Calculated properties

According to PET-MAD-S 1.6 (machine-learned potential), LaLi5F8 (lanthanum lithium fluoride) (#119) has a cell volume per atom of 11.0 Å³ per atom.
At the PBEsol level, alarsite (AlAsO4) shows a cell volume per atom of 13.9 Å³ per atom. Experimentally, it has a volume of 13.66 Å³/atom (diffraction).